Computed values

Calculations on amorphous Ga68In25Zn7 oxide with r2SCAN+rVV10 (remark: a learned potential made the glass) yield a material density of 5.631 g/cc, a Young's modulus of elasticity of 105.813 GPa, a mean cation coordination number of 4.739, an average nearest-neighbor bond length of 1.964 angstrom and a per-atom formation energy of -1.922 eV per atom.

With r2SCAN shifted to the HSE06 gap, we obtain for CsTlF2 [#12] a principal index of refraction at λ = 589 nm with vibration direction 44° from c of 1.77, a real part of the refractive index for E ∥ b at 589 nm of 1.78 and a principal refractive index at 589 nm (16° from a) of 1.79.

With CHGNet 0.3.0 (machine-learned potential), we obtain for GeS2 (germanium disulphide) [#152] ((0001) biaxial strain, ε = -0.75%) a strain-induced change in total energy of 0.248 meV per atom and an average in-plane stress (σ_xx + σ_yy)/2 (tensile > 0) of -0.211 GPa.

Calculations on TiIrSn [#8] with r²SCAN yield a Pugh's ratio B/G of 2.25, a v_l of 4.82 km/s, a transverse speed of sound of 2.55 km/s, an average speed of sound of 2.85 km/s, a Debye temperature of 319 K and a minimum lattice thermal conductivity of 0.78 W/(m K).

With HSE06+BSE, we obtain for InScO3 [R32] a n(589 nm) with excitonic effects of 2.107.

With r²SCAN, we obtain for the xenotime-type scandium orthoarsenate (100) surface (O termination above ScAsO2) a surface energy γ of 0.69 J/m2.

With r²SCAN, we obtain for SrCa2Au2 [Cmc21] a 450 nm reflectance of 58 %, a 550 nm reflectance of 71 %, a 633 nm reflectance of 70 % and a 650 nm reflectance of 70 %.

Calculations on Y2Zr2N3 [#166] with r²SCAN yield a D_calc of 6.19 g/cc, a signed distance to the hull of all other phases (positive above) of 97 meV per atom, a cohesion energy of 6.47 eV per atom and a density of states at the Fermi level of 0.42 per eV per atom.

With r2SCAN+rVV10, we obtain for C11H9BrO4 [#4] an a-axis hole mass m_h,a of 2.9 mₑ and a m_h* along b of 18 mₑ.

Calculations on a defect pair of an Al dopant on a Ga site and an O dopant on a N site in alpha-gallium mononitride with HSE (remark: shallow levels aren't counted) yield a sole stable charge state q of 1 e.

With r²SCAN, we obtain for LaRh3 [R-3m] a root-mean-square displacement of La along one axis at 298 K of 0.097 angstrom and a root-mean-square displacement of Rh along one axis at 298 K of 0.097 angstrom.

Calculations on TiAg2 [#63] with r²SCAN (remark: not the ground state) yield a D_calc of 8.666 g/cc, a mean nearest-neighbour (NN) spacing of 2.855 angstrom, a lattice parameter a of 8.591 angstrom, a b lattice parameter of 4.958 angstrom, a c of 4.743 angstrom and a shortest Ag nearest-neighbor distance of 2.854 angstrom.

Calculations on Zr3SiO [#63] with r²SCAN yield a mean atomic volume of 16.5 Å3/atom.

Calculations on Ni2GeSe3 [#164] with r2SCAN+rVV10 yield a formation energy per atom of -0.27 eV per atom.

With r2SCAN with the coupling to phonons, we obtain for SrGaSn [#156] an electronic specific heat coefficient γ calculated with r2SCAN of 5.04 mJ/(mol K²).

Calculations on FrRb2TaO4 [#121] ((001) biaxial strain, ε = +1%) with DD-PBE0 yield a computed bandgap energy of 6.58 eV.

With HSE, we obtain for MgV2Te2O10 [#2] a computed smallest valence-to-conduction band separation at the same k-point of 3.33 eV, a computed energy gap including spin-orbit interaction of 3.16 eV and a computed lowest direct bandgap including spin-orbit interaction of 3.32 eV.

As measured, La2MoO6 (I-42m) has a volume of 14.85 Å³/atom (diffraction). With r²SCAN, we obtain for La2MoO6 [#14] a mean atomic volume of 15.0 Å3/atom.

Calculations on IrSbAs [#14] with LDA (remark: doubtful: it includes the strain energy of another functional's geometry) yield a formation energy per atom of -0.45 eV per atom.

Calculations on P-31m Ta2N(0001) on I4/mmm Sr2ZnN2(001) with r2SCAN+rVV10 (remark: this method failed a lab check: work of separation) yield a work of separation per unit area of 2.11 J/m2.

Calculations on LiLa2OsO6 [#14] with r²SCAN yield an average Li vibrational frequency ω_av of 336 cm-1, an average La vibrational frequency ω_av of 126 cm-1, an average Os vibrational frequency ω_av of 190 cm-1 and an average O vibrational frequency ω_av of 404 cm-1.

Calculations on Y2Ir2In [#15] with r²SCAN yield an optical absorption per unit volume of a small spherical particle in water between 400 and 700 nm of 14 μm²/μm³ and an optical absorption per unit volume of a small spherical particle in water between 700 and 1350 nm of 5.8 μm²/μm³.

With r2SCAN, with independent particles, we obtain for Re2N [#194] (gap: HSE06, wavelength: 365, period: 100, width: 30, height: 250) a film RI at 365 nm of 3.91 and a film extinction coefficient at 365 nm of 2.45.

Calculations on Ba3GeO [#62] with r2SCAN with spin–orbit coupling (remark: The undoped crystal's own electrons and holes change the coefficient by 10 μV/K or more up to 10¹⁹ per cm³ at 600 K and up to 10²⁰ at 900 K, and the second set's often at heavier doping and lower temperature too. Those values hang on the gap, and on giving electrons and holes the same relaxation time. r2SCAN usually makes a gap too narrow. HSE06 gives these bands a gap of 0.57 eV) yield a S (undoped, 300 K) of -114 uV/K, a S (undoped, 600 K) of -18 uV/K and a S (undoped, 900 K) of -6 uV/K.

With r2SCAN+U+rVV10, we obtain for CrO(PO4) [#85] a computed bandgap energy of 1.81 eV.

Calculations on BaBiAtO6 [#149] with r²SCAN yield an E_hull of 32 meV per atom, a D_calc of 6.70 g/cc and a formation energy per atom including spin-orbit coupling of -1.143 eV per atom.

With rVV10, we obtain for WMoS3Se [#8] a mean atomic volume of 19.2 Å3/atom.

With r²SCAN, we obtain for ErCoGe2 [Cmcm] a density of electronic states at ε_F of 0.41 per eV per atom.

Calculations on CaAg [Cmcm] with GGA-PBEsol yield a density of states within about 0.2 eV of the Fermi energy of 0.581 states/eV per atom and a mean Fermi speed of 5.595 10⁵ m/s.

Calculations on Ti2MnPt [#123] with r²SCAN yield a shortest Ti–Mn distance of 2.59 angstrom and a shortest Ti–Pt distance of 2.71 angstrom.

Calculations on Sc6P2TeSe3 [C2/m] with r²SCAN yield a stiffness coefficient c44 of 76.0 GPa, a stiffness coefficient c55 of 47.9 GPa, a stiffness coefficient c66 of 45.2 GPa, a stiffness coefficient c15 of 9.6 GPa, a stiffness coefficient c25 of -7.1 GPa and a stiffness coefficient c35 of -4.2 GPa.

With r²SCAN, we obtain for Cu2SbF8 [#12] a net spin moment of 0.09 Bohr magnetons per atom.